Simulation summary

Within r2SCAN+rVV10, a 2D sheet of CuSn3O4 (space group Pmm2) (N = 3 layers) is found to have a cleavage energy of 0.4 J m⁻².
AlN ((0001) in-plane biaxial strain of -0.5%) was studied in DFT-PBEsol, where its Hill shear modulus equals 119.9 GPa, its aggregate Young's modulus Y (VRH) equals 301.6 GPa, its c11 equals 388.8 GPa, its c12 equals 144.5 GPa and its c13 equals 109.1 GPa. Experiment gives unstrained AlN (P63mc) a shear modulus of 127 GPa (ceramic), a C11 of 410 GPa and a C13 of 98.9 GPa (single crystal, 300 K). Experiment gives unstrained AlN (hexagonal, P63mc) a Young's modulus of 350 GPa (ceramic, approximate). Experiment gives unstrained AlN (wurtzite, P63mc) a C12 of 140 GPa (300 K).
A sheet of Ge2Sb4SeTe7 (space group Cm) (1 layer) was studied in rVV10, where its cleavage energy equals 0.5 J m⁻².
Fe6NiPd (space group R-3m) was studied in DFT-r2SCAN, where its largest local moment equals 3.12 μ_B, its saturation magnetization equals 2.22 T, its magnitude of the spin polarisation of the Fermi-level density of states equals 60 % and its magnetic energy difference ΔE = E_other − E_FM (lowest-energy other order) equals 78 meV per magnetic atom.
Within MACE-MPA-0 (machine-learned potential), O substituting for N (O_N) (next to 3 In and 3 Sc) in Sc2In2GaN5 (space group R3m) (site fraction 1/20) is found to have a ΔE_sub of -3.0 eV.
Within DFT-PBEsol, ordered Zn0.5Cd0.5Se (space group Cm) is found to have a ρ_calc of 5.528 g/cm^3, an average nearest-neighbor distance of 2.493 angstrom, a lattice parameter along the a axis of 15.30 angstrom, a lattice parameter b of 4.128 angstrom, a unit cell dimension c of 7.200 angstrom and a conventional unit cell angle β of 117.5 degrees.
Within r2SCAN+rVV10, SrTa2Cl12 (space group I4_122) (spin polarisation off) is found to have a ΔH_f of -1.9 eV atom⁻¹.
TeO2 (space group Pbcn) was studied in DFT-r2SCAN, where its cell volume per atom equals 16 Å³/atom. In the lab, TeO2 (P41212) shows a volume of 14.70 Å³/atom (diffraction).
Within anisotropic Eliashberg theory in PBEsol, LuZrGe (space group I4/mmm) is found to have a superconducting critical temperature T_c (anisotropic Migdal–Eliashberg) of 3.1 K.
Within DFT-r2SCAN, Ba6NiHgSn (space group Immm) is found to have a largest local moment of 0.33 μ_B.
Ni3ZnC (space group Pm-3m) was studied in DFT-PBE, where its cell volume per atom equals 11 Å³/atom.
Within DFT-r2SCAN, BaPdRuO5 (space group Cmcm) is found to have a largest local moment of 0.91 μ_B, a saturation magnetization of 0.00 T, a magnitude of the spin polarisation of the Fermi-level density of states of 0.0 % and a magnetic energy difference ΔE = E_other − E_FM (lowest-energy other order) of -74.8 meV per magnetic atom.